Calculated properties

r2SCAN and r2SCAN+rVV10 gives AlTe in R3m a static k value of 8.6.
DFT-r2SCAN gives BaPtO3 in C2/m an electron effective mass at 14° from the normal to the ab plane of 0.54 m_e, an electron effective mass me* at 14° from a of 4.5 m_e and a me*[010] of 5.4 m_e.
DFT-r2SCAN gives HoY2N3 in P-3m1 an average volume per atom of 14.5 Å^3/atom.
DFT-HSE06 predicts that Fe3Ge in Fm-3m has a DOS near EF (about ±0.4 eV) of 0.567 states/eV per atom, a spin polarization near the Fermi level of -59.08 % and a highest spin magnetic moment among all atomic sites of 2.834 Bohr magnetons. In experiments on Fe3Ge (Pm-3m), the ordered moment is 2.2 μB (for Fe, magnetization and Mossbauer spectroscopy).
r2SCAN+rVV10 predicts that Ba2Ga3Bi2 in C2/m has a CIE 1976 lightness of 75, an a* (CIELAB colour) of 0.00, a CIELAB b* of -1 and a C* (CIELAB color) of 1.
DFT-r2SCAN predicts that TiNiIrZn in I-4m2 has a zz component of the Ti electric-field-gradient tensor in its principal axis system of -0.62 ×10²¹ V/m², a titanium electric field gradient (EFG) asymmetry parameter of 0.00, a magnitude of e²qQ/h at the Ti site of 3.73 MHz, a max. NQR freq. (Ti) of 0.800 MHz and a nickel electric field gradient (EFG) asymmetry parameter of 0.00.
dielectric-dependent PBE0 predicts that a-Zr0.7Er0.3O1.85 in contact with Si (remark: a learned potential made the glass; this method failed its lab check; 4f levels left out) has a calculated Eg (insulator) of 5.775 eV.
DFT (LDA) predicts that SrHOBr in P63mc has a lowest q = 0 optical phonon frequency ν_opt (minus sign if imaginary) of 36.58 cm^-1.
DFT-r2SCAN gives NaAlSiS4 in I-4 (on the lattice of AgAlSiS4) (remark: doubtful) a directionally averaged hole effective mass (harmonic mean) of 1.930 m_e.
DFT-r2SCAN gives Sc6Cu5Si in Cmmm an elastic stiffness C44 of 58.6 GPa, an elastic stiffness C55 of 61.7 GPa and an elastic stiffness C66 of 31.3 GPa.
DFT-r2SCAN predicts that HfZrAu in I4mm has a wavelength of the dip in R(λ) of 660 nm and a reflectance at the dip of 50 %.
rVV10 predicts that NaAlGe in P4/nmm has a vL of 4.51 km s⁻¹, a transverse sound speed cT of 2.53 km s⁻¹ and a Debye temperature of 299 K.
DFT-r2SCAN gives Ga2MoO6 in P2/c a magnetic moment per atom of 0.00 Bohr magnetons per atom.
DFT-r2SCAN predicts that YRh3B2 in P6/mmm has a one-dimensional r.m.s. amplitude of vibration of yttrium atoms at 0 K of 0.041 Å, a one-dimensional r.m.s. amplitude of vibration of rhodium atoms at 0 K of 0.036 Å and a one-dimensional r.m.s. amplitude of vibration of boron atoms at 0 K of 0.064 Å.
DFT-r2SCAN gives SrAg4P2 in R-3m an absorption cross section per particle volume (C_abs/V) for a small sphere immersed in water, 400 to 700 nm of 12 μm²/μm³ and an absorption cross section per particle volume (C_abs/V) for a small sphere immersed in water, 700 to 1350 nm of 1.6 μm²/μm³.
r2SCAN with HSE06 band edges gives Ge-site Al in Li2GeO3 in Cmc21 a zero-phonon line (ZPL) for electron capture at q = 0 of 3.86 eV, a Franck–Condon relaxation energy on electron trapping by the 0 charge state of 0.97 eV, a mean phonon energy ħω for electron capture at q = 0 of 71 meV, a lower-bound Huang-Rhys factor for capture of an electron by the defect with charge 0 of 13.7, a classical nonradiative multiphonon (NMP) barrier for electron capture in charge state 0 of 2.15 eV and a photoluminescence peak energy for radiative recombination of a conduction-band electron with the defect in charge state 0 of 2.89 eV.
r2SCAN with the coupling to phonons gives Ba3Nb4O12 in Im-3m (spin-orbit: if heavy) a Sommerfeld coefficient γ (r2SCAN, SOC-corrected where applicable) of 10.88 mJ/(mol K²).
DFT-r2SCAN gives LaPd5Sn2 in Immm a free-carrier plasma energy without interband screening of 3.71 eV, a smallest eigenvalue of the unscreened plasma frequency tensor of 3.26 eV, a localized surface plasmon resonance quality factor −ε1/ε2 at 633 nm of 0.28, a solar absorptance of an opaque sample of 39 %, a daylight transmission at 10 nm thickness of 29 % and an energy width ΔE of the hyperbolic window of 0.00 eV.
DFT-r2SCAN predicts that SrRhCuSb2 in P4/nmm has an intraband plasma frequency of 4.33 eV, an rms Fermi velocity ⟨v_F²⟩^(1/2) of 6.03 ×10⁵ m/s, a ρ0λ product of 17.4 ×10⁻¹⁶ Ω m², a minimum plasma frequency of 2.73 eV, a largest principal plasma frequency of 4.94 eV and a ρλ along the most favorable axis of 13.7 ×10⁻¹⁶ Ω m².
DFT-r2SCAN gives Sm3ONSe2 in C2/m (remark: 4f levels left out) a ρ of 6.83 g cm⁻³.
DFT-HSE06 predicts that O-site F in Bi25GaO39 in P1 (site 1a at 0.97 0.59 0.1) has an E(−/+) - E_VBM of 3.10 eV and an E_CBM - E(−/+) of 0.32 eV.
DFT-r2SCAN gives Ca3Cu6Zn2 in Im-3m a reflectivity at 450 nm of 52 %, a reflectivity at 550 nm of 63 %, a reflectivity at 633 nm of 70 % and a reflectivity at 650 nm of 72 %.
DFT-r2SCAN predicts that Sc3Co2Ga7 in P2/m has a formation energy of -0.48 eV atom⁻¹.
SCAN+rVV10 predicts that PuCl3 in P63/m (remark: doubtful) has a DOS near EF (about ±0.2 eV) of 1.331 states/eV per atom and a spin polarization near the Fermi level of 100 %.
r2SCAN+rVV10 gives Ba3AsN in Pnma a formation energy of -1.04 eV atom⁻¹.
r2SCAN+rVV10 with HSE06 band edges predicts that Cd vacancy in C12H10CdN2O8 in P2/c (remark: further charges may be stable) has a no. of unpaired e⁻ (charge -1) of 1 and a no. of unpaired e⁻ (charge -2) of 0.00.
r2SCAN+rVV10 with HSE06 band edges predicts that a Sr3V2O8(0001) (R-3m)/SiO2(10-10) (P3221) heterostructure has a valence band offset (Sr3V2O8 relative to SiO2) of 0.483 eV and a conduction band offset (Sr3V2O8 relative to SiO2) of -2.15 eV.
DFT-r2SCAN predicts that the (001) surface of CaBi2O5 in Cmcm (ending in half a plane of CaO over O) has a tensile surface stress τ averaged over in-plane directions of -0.5 N/m.
DFT-HSE06 predicts that LiI2Br in P1 has a calculated smallest direct band-gap energy Eg,dir of 1.92 eV, a calculated SOC-corrected band gap of 1.84 eV and a calculated min. direct gap (incl. SOC) of 1.87 eV.
DFT-r2SCAN predicts that the (1 1 0) facet of NdTh8 in I4/mmm has a γ_surf of 1.08 J m⁻².
r2SCAN+rVV10 gives CaLa2Se4 in Cmcm a number of 5d electrons per lanthanum atom in filled states of 1.8, a number of 4f electrons per lanthanum atom in filled states of 0.2, a normalized first moment of the occupied La 4f projected density of states about the VBM of -1.01 eV, a number of 4p electrons per selenium atom in filled states of 4.9 and a normalized first moment of the occupied Se 4p projected density of states about the VBM of -1.50 eV.
DFT-r2SCAN predicts that TbRh2Ge2 in I4/mmm has a free-carrier plasma energy without interband screening of 4.16 eV, a smallest eigenvalue of the unscreened plasma frequency tensor of 3.45 eV, a lowest plasmon energy of 15.31 eV, a localized surface plasmon resonance quality factor −ε1/ε2 at 633 nm of 0.03, a solar absorptance of an opaque sample of 44 % and a daylight transmission at 10 nm thickness of 31 %.